First-principles data

crystal; space group; system; theory; remark; result; observed
tetragonal lithium peroxide; P4₂/mnm, No. 136; -; r²SCAN; -; calculated direct band gap 4.136 eV; LiO (P63/mmc): optical gap 3.0 eV (powder, 295 K, UV/Vis diffuse reflectance)
cubic LiPbRhTi; F-43m, No. 216; -; rMS-RPBEl; -; calculated direct band gap 1.463 eV; -
rhombohedral As₂HfRh₂Zr; R3m, No. 160; -; HSEsol; -; calculated direct band gap 1.454 eV; -
orthorhombic GeO₈TiZr₂; Imm2, No. 44; -; PBEsol0; -; calculated direct band gap 4.475 eV; -
orthorhombic BaBi₂SrZn; Cmc2₁, No. 36; -; HSE; -; calculated direct band gap 0.417 eV; -
rhombohedral CdGa₄P₄Se; R3m, No. 160; under +1.8% shear between [1-100] and [11-20]; HSE; -; "calculated direct band gap 2.026 eV; E(ε) − E(0) 1.097 meV per atom; τ_shear 0.896 GPa"; -
monoclinic GaKSe₂; C2/c, No. 15; -; LDA; -; calculated direct band gap 2.168 eV; -
Tl3AsSe3; R3m; (11-20) surface, 4.9 Å film; HSE06@PBE; -; calculated direct band gap 2.402 eV; bulk Tl3AsSe3 (R3m): band gap 1.3 eV
tetragonal yttrium orthovanadate; I4₁/amd, No. 141; +1.5% [001] uniaxial strain; GGA-PBEsol; -; calculated direct band gap 2.844 eV; unstrained YVO4 (I41/amd): band gap 3.7 eV (phosphor host, Eu activated)
orthorhombic NOP; I2₁2₁2₁, No. 24; -; DD-r2SCANH; -; calculated direct band gap 9.029 eV; -
N2S3O; Cc; at 8 GPa; DD-r2SCANH; -; calculated direct band gap 3.364 eV; -
chalcopyrite CdGeAs2; I-42d; -; HSE; -; calculated direct band gap 0.518 eV; band gap 0.53 eV
Ge3Si3C2; Pmm2; -2.4% uniaxial strain along [001]; HSE; -; calculated direct band gap 0.494 eV; -
Sr3Ta2O8; R-3m; -2% uniaxial strain along [1-100]; HSE06@PBE; doubtful: the cells may differ in a second way, such as a distortion that only some of them made, so their differences needn't come from the stated change; calculated direct band gap 5.746 eV; -
monoclinic I₃Mg₃P; Pm, No. 6; -; r²SCAN; -; calculated direct band gap 2.979 eV; -
orthorhombic Cd₃MgS₃Se; Amm2, No. 38; -; HSE; -; "calculated direct band gap 2.229 eV; orientationally averaged effective hole mass (harmonic average) 0.407 m0; 50th-percentile optical transition energy 6.818 eV"; -
rhombohedral Cd₂Pb₂S₃Se; R-3m, No. 166; -; HSE; -; calculated direct band gap 1.363 eV; -
monoclinic Se₂SnSr; Cm, No. 8; -; r2SCAN0; -; calculated direct band gap 1.610 eV; -
trigonal Ba₂O₉SnSrZr₂; P-3m1, No. 164; -; GW (G0W0 from r2SCAN); -; calculated direct band gap 5.936 eV; -
trigonal Ca₂CdO₃; P-3m1, No. 164; same cell size and shape as Ca₂MgO₃; GW (G0W0 from r2SCAN); -; calculated direct band gap 5.095 eV; -
LuClAt2; R3m; -; HSE06+D3; -; "calculated direct band gap 2.786 eV; orientationally averaged effective hole mass (harmonic average) 0.517 m0"; -
CH3Cl; Cmc21; at 4.5 GPa; optB88-vdW; -; calculated direct band gap 5.590 eV; -
rhombohedral ordered Mg₀.₅Hg₀.₅S; R-3m, No. 166; +1% biaxial strain parallel to (0001); HSE; -; calculated direct band gap 3.126 eV; -
half-Heusler BiCoZr; -; +2% [110] uniaxial strain, lateral dimensions fixed; DSH+SOC; -; calculated direct band gap 1.294 eV; -